Formula  Symmetry  System  Functional  Result  measured
GaAl3As4  R3m  on the lattice of InAl3As4  GGA-PBEsol  mean distance to the closest neighbouring atom 2.503 Å; mean bond length between the Ga site and its 4 nearest neighbours 2.504 Å  -
InRhF$_{6}$  R$\bar{3}$, no. 148  -  r2SCAN+rVV10  volumetric mass density 5.45 g/cm^3; decomposition energy ΔE$_{d}$ (compound minus competing phases) 24 meV per atom; cohesive energy E$_{c}$ 4.04 eV atom⁻¹  -
350 °C-annealed GaSb with an AlSb content of 40% and magnesium doping of 10^18 cm⁻³ (growth conditions: 520 °C, anion share 0.5, 10^−3 bar hydrogen)  -  -  Ours   (r2SCAN)  log10 of the hole concentration in cm⁻³ 17.95; acceptor transition level relative to the VBM 0.0183 eV; μ − μ$_{sat}$ -0.409 eV  -
SrMg$_{2}$N$_{2}$  P$\bar{3}$m1, no. 164  (0001) in-plane biaxial strain of +1.6%, no out-of-plane cell relaxation  HSE06+D3(BJ)  calculated E$_{g}$ (direct) 2.765 eV  -
K2HfCd3As4  C222  -  HSE  calculated E$_{g}$^dir 1.88 eV  -
AlPN$_{2}$  P$\bar{4}$m2, no. 115  -  revTPSS  calculated band gap 0.00 eV  -
Pt$_{2}$CuAl  P4/mmm, no. 123  -  r²SCAN  mean density of states in a window of roughly ±0.2 eV centred on E$_{F}$ 0.183 states/eV per atom  -
AcCl$_{3}$ (actinium chloride)  P6$_{3}$/m, no. 176  compare: elements  DFT-LDA  DFT-LDA atomic volume 26.98 Å³ per atom; LDA formation energy -2.756 eV atom⁻¹  volume = 28.74 Å³/atom (diffraction)
LiCdSb  F$\bar{4}$3m, no. 216  temperature: 300, grain: 50  r²SCAN  maximum directional lattice thermal conductivity at 300 K from the Boltzmann transport equation with r2SCAN 4.01 W/m-K; lowest principal lattice thermal conductivity at 300 K from the phonon Boltzmann equation with r2SCAN force constants 4.01 W/m-K; anisotropy factor κ$_{lat}$(max)/κ$_{lat}$(min) at T = 300 K from the BTE with the r2SCAN meta-GGA 1.00; r2SCAN-BTE orientationally averaged lattice thermal conductivity at 300 K in the isotopically pure limit 4.07 W/m-K; mean relative spectral width of the phonon modes at 300 K from Boltzmann transport theory at the r²SCAN level 2.9 %; phonon MFP at 50% of cumulative κ$_{L}$ at 300 K from the Boltzmann transport equation with r2SCAN 52.7 nm  -
Te$_{2}$Se  C2, no. 5  -  r2SCAN+rVV10  volumetric mass density 5.91 g/cm^3; decomposition energy ΔE$_{d}$ (compound minus competing phases) -11 meV per atom; cohesive energy E$_{c}$ 2.57 eV atom⁻¹  -
Cd$_{2}$IBr  P3m1, no. 156  -  r2SCAN with spin-orbit coupling  energy gap from the r2SCAN meta-GGA with spin-orbit interaction 2.12 eV  -
PbMnTeO$_{6}$  P312, no. 149  -  GGA-PBE  average volume per atom 14.1 Å³ per atom  -
Ca$_{2}$GaGe$_{3}$  P6$_{3}$/mmc, no. 194  -  r²SCAN  energy width of the hyperbolic regime 0.00 eV; chroma C* 1; L* value 73; color coordinate a* 0.00; b* (yellowness/blueness) 1; minimum principal-axis plasma energy ħω_p,min 2.66 eV  -
FeTaO$_{4}$ (iron(III) tantalate)  P$\bar{4}$2$_{1}$m, no. 113  -  r2SCAN+U  maximum on-site magnetic moment 4.00 Bohr magnetons; μ$_{0M}$ 0.00 T; energy of the lowest non-ferromagnetic order relative to the ferromagnetic state -95 meV per magnetic atom  FeTaO4 (P42/mnm): ordered moment = 2.96 μB (for Fe, 77 K)
Mg$_{4}$MnN$_{4}$F  I$\bar{4}$, no. 82  -  r2SCAN+rVV10  volumetric mass density 3.10 g/cm^3; cohesive energy E$_{c}$ 4.28 eV atom⁻¹  -
Ba$_{2}$CdSb$_{2}$  Cmc2$_{1}$, no. 36  -  GGA-PBE  average volume per atom 38.8 Å³ per atom  -